Simulation summary

Fe1 Mo2 O4 in I4<sub>1</sub>/amd, tetragonal / r²SCAN+U / shear modulus of elasticity: 41 GPa / elastic modulus (E): 113 GPa
PdSn(BO3)2 in P-1 / r²SCAN / shear modulus of elasticity: 67.5 GPa / elastic modulus (E): 174 GPa / Poisson's ratio: 0.29 / calculated density: 5.41 g cm⁻³ / K: 121 GPa / Ranganathan–Ostoja-Starzewski anisotropy index: 1.7
gray antimony (Sb) / r²SCAN+rVV10 / shear modulus of elasticity: 28.9 GPa / elastic modulus (E): 69.9 GPa / Poisson's ratio: 0.21 / calculated density: 6.59 g cm⁻³ / K: 36.4 GPa / Ranganathan–Ostoja-Starzewski anisotropy index: 2.9; vs experimental value: shear modulus 20.7 GPa (A7), Young's modulus 77.9 GPa (298 K), Poisson's ratio 0.251, density 6.68 g/cm³ (grey, 293 K), bulk modulus 42 GPa (298 K)
Au6 Mg1 Mn1 in C2/m, monoclinic / r²SCAN / shear modulus of elasticity: 31.6 GPa / elastic modulus (E): 87.8 GPa / Poisson's ratio: 0.39 / calculated density: 15.3 g cm⁻³ / K: 132 GPa / Ranganathan–Ostoja-Starzewski anisotropy index: 0.65
Sr3ScBi3 in C2/m / r²SCAN+rVV10 / shear modulus of elasticity: 12.9 GPa / elastic modulus (E): 33.9 GPa / Poisson's ratio: 0.32 / calculated density: 5.73 g cm⁻³ / K: 30.9 GPa / Ranganathan–Ostoja-Starzewski anisotropy index: 0.93
alarsite (AlAsO<sub>4</sub>) / r²SCAN / shear modulus of elasticity: 27.1 GPa / elastic modulus (E): 64.5 GPa / Poisson's ratio: 0.19 / calculated density: 3.34 g cm⁻³ / K: 33.8 GPa / Ranganathan–Ostoja-Starzewski anisotropy index: 0.63; vs experimental value: density 3.25 g/cm³ (trigonal, 298 K), bulk modulus 36 GPa (low-quartz type, single crystal, single-crystal X-ray diffraction in diamond-anvil cell)
Cr1 Mn3 Se6 in R3, rhombohedral / r²SCAN / shear modulus of elasticity: 28.2 GPa / elastic modulus (E): 75.0 GPa / Poisson's ratio: 0.33 / calculated density: 5.49 g cm⁻³ / K: 72.6 GPa / Ranganathan–Ostoja-Starzewski anisotropy index: 0.05
Ga1 Sb4 Tl3 in Pm, monoclinic / r²SCAN+rVV10 / shear modulus of elasticity: 14 GPa / elastic modulus (E): 35 GPa
Mg1 S2 Zn1 in Pna2<sub>1</sub>, orthorhombic / r²SCAN / shear modulus of elasticity: 26.1 GPa / elastic modulus (E): 69.5 GPa / Poisson's ratio: 0.33 / calculated density: 3.02 g cm⁻³ / K: 68.2 GPa / Ranganathan–Ostoja-Starzewski anisotropy index: 0.12
Bi2 In1 Mg9 in P4/mmm, tetragonal / r²SCAN / shear modulus of elasticity: 20.6 GPa / elastic modulus (E): 53.5 GPa / Poisson's ratio: 0.30 / calculated density: 4.47 g cm⁻³ / K: 43.7 GPa / Ranganathan–Ostoja-Starzewski anisotropy index: 0.03
Ge2 Na4 Te5 in P-1, triclinic / r²SCAN+rVV10 / shear modulus of elasticity: 12.1 GPa / elastic modulus (E): 30.2 GPa / Poisson's ratio: 0.25 / calculated density: 4.33 g cm⁻³ / K: 20.0 GPa / Ranganathan–Ostoja-Starzewski anisotropy index: 0.32
C15 HfFe2 in Fd-3m / r²SCAN / shear modulus of elasticity: 96.4 GPa / elastic modulus (E): 239 GPa / Poisson's ratio: 0.24 / calculated density: 11.1 g cm⁻³ / K: 154 GPa / Ranganathan–Ostoja-Starzewski anisotropy index: 0.12
Cu1 Ga1 V1 in I4mm, tetragonal / r²SCAN / shear modulus of elasticity: 68.0 GPa / elastic modulus (E): 175 GPa / Poisson's ratio: 0.28 / calculated density: 7.67 g cm⁻³ / K: 134 GPa / Ranganathan–Ostoja-Starzewski anisotropy index: 1.2
Co3Te4 in C2/m / r²SCAN / shear modulus of elasticity: 43.4 GPa / elastic modulus (E): 107 GPa / Poisson's ratio: 0.23 / calculated density: 8.00 g cm⁻³ / K: 65.5 GPa / Ranganathan–Ostoja-Starzewski anisotropy index: 0.25
O1 Zr6 in P222<sub>1</sub>, orthorhombic / r²SCAN / shear modulus of elasticity: 53 GPa / elastic modulus (E): 137 GPa
Ca2Pd2In in C2/c / r²SCAN / shear modulus of elasticity: 26.1 GPa / elastic modulus (E): 68.9 GPa / Poisson's ratio: 0.32 / calculated density: 5.90 g cm⁻³ / K: 63.3 GPa / Ranganathan–Ostoja-Starzewski anisotropy index: 0.27
B8 N3 Zr7 in R-3m, rhombohedral / r²SCAN / shear modulus of elasticity: 209.5 GPa / elastic modulus (E): 491 GPa
Hg<sub>2</sub>Sb<sub>2</sub>O<sub>7</sub> pyrochlore / r²SCAN / shear modulus of elasticity: 81.1 GPa / elastic modulus (E): 211 GPa / Poisson's ratio: 0.30 / calculated density: 8.94 g cm⁻³ / K: 177 GPa / Ranganathan–Ostoja-Starzewski anisotropy index: 0.02
Al2 Fe1 Ir1 in Fm-3m, cubic / r²SCAN / shear modulus of elasticity: 108 GPa / elastic modulus (E): 272 GPa / Poisson's ratio: 0.26 / calculated density: 9.87 g cm⁻³ / K: 186 GPa / Ranganathan–Ostoja-Starzewski anisotropy index: 0.31
Rb2 S7 Sb4 in P-1, triclinic / r²SCAN+rVV10 / shear modulus of elasticity: 6.6 GPa / elastic modulus (E): 17.8 GPa / Poisson's ratio: 0.34 / calculated density: 3.72 g cm⁻³ / K: 17.8 GPa / Ranganathan–Ostoja-Starzewski anisotropy index: 3.8
Au3 La2 Sn1 Zn4 in P-4m2, tetragonal / r²SCAN / shear modulus of elasticity: 19.3 GPa / elastic modulus (E): 54.1 GPa / Poisson's ratio: 0.40 / calculated density: 9.82 g cm⁻³ / K: 89.3 GPa / Ranganathan–Ostoja-Starzewski anisotropy index: 0.98
Nb5 Rh2 Ta1 in P-4m2, tetragonal / r²SCAN / shear modulus of elasticity: 98.6 GPa / elastic modulus (E): 257 GPa / Poisson's ratio: 0.30 / calculated density: 10.4 g cm⁻³ / K: 218 GPa / Ranganathan–Ostoja-Starzewski anisotropy index: 0.63
Rh1 Ta1 Te4 in Pmn2<sub>1</sub>, orthorhombic / r²SCAN+rVV10 / shear modulus of elasticity: 18.6 GPa / elastic modulus (E): 48.0 GPa / Poisson's ratio: 0.29 / calculated density: 8.27 g cm⁻³ / K: 31.9 GPa / Ranganathan–Ostoja-Starzewski anisotropy index: 4.2
orthorhombic BeSiN<sub>2</sub> / r²SCAN / shear modulus of elasticity: 188 GPa / elastic modulus (E): 446 GPa
Al1 Mn2 Ta1 in Fm-3m, cubic / r²SCAN / shear modulus of elasticity: 75.1 GPa / elastic modulus (E): 184 GPa / Poisson's ratio: 0.23 / calculated density: 9.10 g cm⁻³ / K: 112 GPa / Ranganathan–Ostoja-Starzewski anisotropy index: 1.1
C14H10N2O in P-1 / r²SCAN+rVV10 / shear modulus of elasticity: 5.0 GPa / elastic modulus (E): 13.3 GPa / Poisson's ratio: 0.34 / calculated density: 1.44 g cm⁻³ / K: 12.0 GPa / Ranganathan–Ostoja-Starzewski anisotropy index: 5.4
Nb1 Ta4 Ti1 in P-3m1, trigonal / r²SCAN / shear modulus of elasticity: 48.6 GPa / elastic modulus (E): 134 GPa / Poisson's ratio: 0.37 / calculated density: 13.4 g cm⁻³ / K: 175 GPa / Ranganathan–Ostoja-Starzewski anisotropy index: 0.04
Zr4CoAu in P4/mcc / r²SCAN / shear modulus of elasticity: 25.4 GPa / elastic modulus (E): 71.4 GPa / Poisson's ratio: 0.40 / calculated density: 8.67 g cm⁻³ / K: 122 GPa / Ranganathan–Ostoja-Starzewski anisotropy index: 1.5
As1 K1 Zn1 in P6<sub>3</sub>/mmc, hexagonal / r²SCAN+rVV10 / shear modulus of elasticity: 27.8 GPa / elastic modulus (E): 67.0 GPa / Poisson's ratio: 0.21 / calculated density: 3.86 g cm⁻³ / K: 33.3 GPa / Ranganathan–Ostoja-Starzewski anisotropy index: 1.3
Cl6 K2 Rb1 Tl3 in C2/m, monoclinic / r²SCAN+rVV10 / shear modulus of elasticity: 8.3 GPa / elastic modulus (E): 22.2 GPa / Poisson's ratio: 0.33 / calculated density: 4.27 g cm⁻³ / K: 22.1 GPa / Ranganathan–Ostoja-Starzewski anisotropy index: 5.6
Au2 Ge2 La3 in C2/m, monoclinic / r²SCAN / shear modulus of elasticity: 25.0 GPa / elastic modulus (E): 67.0 GPa / Poisson's ratio: 0.34 / calculated density: 8.58 g cm⁻³ / K: 67.0 GPa / Ranganathan–Ostoja-Starzewski anisotropy index: 0.82
Ca2 Cu3 Ge2 in C2/m, monoclinic / r²SCAN / shear modulus of elasticity: 38.8 GPa / elastic modulus (E): 98.5 GPa / Poisson's ratio: 0.27 / calculated density: 5.46 g cm⁻³ / K: 70.4 GPa / Ranganathan–Ostoja-Starzewski anisotropy index: 0.39